Boron (B)
Ionization potential: 8.30 eV

Carbon (C)
Ionization potential: 11.26 eV

Nitrogen (N)
Ionization potential: 14.53 eV

Oxygen (O)
Ionization potential: 13.62 eV